Formula; Space group; experiment; Method; Result
La2Pt6GeB; I4mm, #107; -; r2SCAN; "Vzz(La) 1.88 ×10²¹ V/m²; La quadrupolar coupling constant CQ (absolute value) 9.38 MHz; Vzz(Ge) -3.04 ×10²¹ V/m²; (Vxx − Vyy)/Vzz at the Ge site 0.00"
tetragonal zircon BiVO4; -; BiVO4 (C2/c): field gradient asymmetry 0.38 (for V, by solid-state ⁵¹V NMR, on a polycrystal); r2SCAN; "Vzz(Bi) 9.11 ×10²¹ V/m²; (Vxx − Vyy)/Vzz at the Bi site 0.00; Bi quadrupolar coupling constant CQ (absolute value) 93.0 MHz; highest-frequency Bi NQR line 15.5 MHz; Vzz(V) -3.15 ×10²¹ V/m²; (Vxx − Vyy)/Vzz at the V site 0.00"
HoRuSi; Pnma, #62; -; r2SCAN; "Vzz(Ru) 6.73 ×10²¹ V/m²; (Vxx − Vyy)/Vzz at the Ru site 0.19; Ru quadrupolar coupling constant CQ (absolute value) 74.8 MHz; highest-frequency Ru NQR line 22.3 MHz; Vzz(Si) 2.19 ×10²¹ V/m²; (Vxx − Vyy)/Vzz at the Si site 0.40"
LiYPb2; P4/mmm, #123; -; r2SCAN; "Vzz(Li) 0.00 ×10²¹ V/m²; Vzz(Y) -1.91 ×10²¹ V/m²; (Vxx − Vyy)/Vzz at the Y site 0.00; Vzz(Pb) -47.0 ×10²¹ V/m²; (Vxx − Vyy)/Vzz at the Pb site 0.92"
Sr2Au3Sn; Imm2; -; r2SCAN; "Vzz(Sn) 5.84 ×10²¹ V/m²; (Vxx − Vyy)/Vzz at the Sn site 0.02"
CaCo2F6; P-31m, #162; -; r²SCAN+U; "Vzz(Ca) -0.41 ×10²¹ V/m²; (Vxx − Vyy)/Vzz at the Ca site 0.00; Ca quadrupolar coupling constant CQ (absolute value) 0.406 MHz; highest-frequency Ca NQR line 0.087 MHz; Vzz(Co) 9.69 ×10²¹ V/m²; (Vxx − Vyy)/Vzz at the Co site 0.00"
Sc2Pd6B; R-3m, #166; -; r2SCAN; "Vzz(Sc) -0.45 ×10²¹ V/m²; (Vxx − Vyy)/Vzz at the Sc site 0.00; Sc quadrupolar coupling constant CQ (absolute value) 2.39 MHz; highest-frequency Sc NQR line 0.512 MHz; Vzz(Pd) -5.81 ×10²¹ V/m²; (Vxx − Vyy)/Vzz at the Pd site 0.86"
SrFeRhO6; P312, #149; -; r²SCAN+U; "Vzz(Sr) -3.66 ×10²¹ V/m²; (Vxx − Vyy)/Vzz at the Sr site 0.00; Sr quadrupolar coupling constant CQ (absolute value) 27.0 MHz; highest-frequency Sr NQR line 4.50 MHz; Vzz(Fe) 2.15 ×10²¹ V/m²; (Vxx − Vyy)/Vzz at the Fe site 0.00"
PbNp(PO4)2; R-3, #148; -; r²SCAN+U; "Vzz(Pb) 7.87 ×10²¹ V/m²; (Vxx − Vyy)/Vzz at the Pb site 0.00; Vzz(P) -2.81 ×10²¹ V/m²; (Vxx − Vyy)/Vzz at the P site 0.00"
MgCo4In6; I-42m, #121; -; r2SCAN; "Vzz(Mg) 0.55 ×10²¹ V/m²; (Vxx − Vyy)/Vzz at the Mg site 0.46; Mg quadrupolar coupling constant CQ (absolute value) 2.66 MHz; highest-frequency Mg NQR line 0.768 MHz; Vzz(Co) 1.43 ×10²¹ V/m²; (Vxx − Vyy)/Vzz at the Co site 0.94"
Ag6Te2Se; C2/m; -; r2SCAN; "Vzz(Te) 7.71 ×10²¹ V/m²; (Vxx − Vyy)/Vzz at the Te site 0.56; Vzz(Se) 14.6 ×10²¹ V/m²; (Vxx − Vyy)/Vzz at the Se site 0.12"
Y6NiTe2; P-62m, #189; -; r²SCAN+rVV10; "Vzz(Ni) 8.25 ×10²¹ V/m²; (Vxx − Vyy)/Vzz at the Ni site 0.08; Ni quadrupolar coupling constant CQ (absolute value) 32.3 MHz; highest-frequency Ni NQR line 16.2 MHz; Vzz(Te) -11.0 ×10²¹ V/m²; (Vxx − Vyy)/Vzz at the Te site 0.08"